First-principles data

According to r²SCAN, Y₂Cu₂O₅ (yttrium copper oxide) [C2/m] has a bulk over shear modulus of 2.32, a longitudinal sound speed of 6.25 km/s, a transverse sound speed of 3.27 km/s, a mean sound speed of 3.66 km/s, a Debye temperature of 474 K and a minimum lattice thermal conductivity of 1.3 W/(m K).
At the r2SCAN+U level, Li₂CoMn₃O₈ (lithium cobalt manganese oxide) [R-3m] shows a bulk over shear modulus of 1.80, a longitudinal sound speed of 7.03 km/s, a transverse sound speed of 3.97 km/s, a mean sound speed of 4.42 km/s, a Debye temperature of 612 K and a minimum lattice thermal conductivity of 1.8 W/(m K).
At the r²SCAN level, intermetallic Ca₅Zn₂Al [I4/mcm] (remark: metallic, and in good metals electrons carry most of the heat) shows a bulk over shear modulus of 1.96, a longitudinal sound speed of 4.58 km/s, a transverse sound speed of 2.52 km/s, a mean sound speed of 2.81 km/s, a Debye temperature of 270 K and a minimum lattice thermal conductivity of 0.56 W/(m K).
According to r²SCAN, Na₅Ho₄Si₄O₁₆F [I-4] has a bulk over shear modulus of 2.12, a longitudinal sound speed of 6.03 km/s, a transverse sound speed of 3.24 km/s, a mean sound speed of 3.62 km/s, a Debye temperature of 473 K and a minimum lattice thermal conductivity of 1.3 W/(m K).
According to r²SCAN, PdHfF₆ (palladium hafnium fluoride) [R-3] has a bulk over shear modulus of 0.77, a longitudinal sound speed of 2.56 km/s, a transverse sound speed of 1.76 km/s, a mean sound speed of 1.92 km/s, a Debye temperature of 231 K and a minimum lattice thermal conductivity of 0.55 W/(m K).
According to r²SCAN, intermetallic Zr₆MoRh [I4/mmm] (remark: metallic, and in good metals electrons carry most of the heat) has a bulk over shear modulus of 2.59, a longitudinal sound speed of 4.80 km/s, a transverse sound speed of 2.42 km/s, a mean sound speed of 2.71 km/s, a Debye temperature of 295 K and a minimum lattice thermal conductivity of 0.72 W/(m K).
According to r²SCAN, intermetallic BaLa₂Au₆ [P6/mmm] (remark: metallic, and in good metals electrons carry most of the heat) has a bulk over shear modulus of 4.76, a longitudinal sound speed of 2.82 km/s, a transverse sound speed of 1.14 km/s, a mean sound speed of 1.30 km/s, a Debye temperature of 131 K and a minimum lattice thermal conductivity of 0.33 W/(m K).
In the lab, BaPb3 (R-3m) shows a Debye temperature of 133 K (single crystal, calorimetric, low-temperature Cp/T against T^2 fit). According to r²SCAN, intermetallic BaPb₃ [R-3m] (remark: metallic, and in good metals electrons carry most of the heat) has a bulk over shear modulus of 1.95, a longitudinal sound speed of 2.43 km/s, a transverse sound speed of 1.34 km/s, a mean sound speed of 1.49 km/s, a Debye temperature of 137 K and a minimum lattice thermal conductivity of 0.27 W/(m K).
According to r²SCAN, intermetallic Ta₂CoAu [P4mm] (remark: metallic, and in good metals electrons carry most of the heat) has a bulk over shear modulus of 2.89, a longitudinal sound speed of 4.43 km/s, a transverse sound speed of 2.16 km/s, a mean sound speed of 2.42 km/s, a Debye temperature of 287 K and a minimum lattice thermal conductivity of 0.77 W/(m K).
According to r²SCAN, Ti₆RuTe₂ (titanium ruthenium telluride) [P-62m] (remark: metallic, and in good metals electrons carry most of the heat) has a bulk over shear modulus of 2.20, a longitudinal sound speed of 5.59 km/s, a transverse sound speed of 2.97 km/s, a mean sound speed of 3.32 km/s, a Debye temperature of 379 K and a minimum lattice thermal conductivity of 0.94 W/(m K).
At the r²SCAN level, Fe₈Co₂Ge (iron cobalt germanide) [C2/m] (remark: metallic, and in good metals electrons carry most of the heat) shows a bulk over shear modulus of 2.23, a longitudinal sound speed of 5.75 km/s, a transverse sound speed of 3.05 km/s, a mean sound speed of 3.40 km/s, a Debye temperature of 445 K and a minimum lattice thermal conductivity of 1.3 W/(m K).